Measured properties

| formula | cell volume [Å³], measured |
|---|---|
| ZrO2 (P42/nmc, 6 atoms per cell, diffraction) | 66.81 |
| Rb3Cd2F7 (Sr3Ti2O7 type, I4/mmm, Z = 2) | 440.3 |
| Sc2Cu2O5 (Pna21, Z = 4, diffraction) | 405.2 |
| LiGaS2 (orthorhombic Pna21, Pna21, Z = 4, single crystal, X-ray diffraction) | 318.4 |
| SrCu2Ga (R-3m, hexagonal axes, 12 atoms per cell, diffraction) | 251.6 |
| Na2BeSi2O6 (Fddd, Z = 24, diffraction) | 3059 |
| FeAs (orthorhombic MnP-type, Pnma, Z = 4, 300 K, Pnma setting, diffraction) | 110.6 |
| SrB6 (CaB6 type, Pm-3m, 7 atoms per cell) | 73.82 |
| VSi2 (P6222, Z = 3) | 115.3 |
| ZrCoF6 (Fm-3m, 32 atoms per cell, diffraction) | 509.9 |
| BaSm2ZnO5 (Pnma, Z = 4, powder X-ray Rietveld refinement) | 527.1 |
| ZnIn2S4 (In2ZnS4 type, rhombohedral (hR7), R3m, hexagonal axes, 21 atoms per cell) | 476.2 |
| Dy5Ir4Si10 (Sc5Co4Si10 type, P4/mbm, Z = 2) | 667.8 |
| PbTe (cubic, Fm-3m, Z = 4, 298 K) | 268.6 |
| UGa5Co (P4/mmm, 7 atoms per cell, diffraction) | 120.5 |
| C9H8Cl2NO (P-1, Z = 2, 273 K, diffraction) | 463.6 |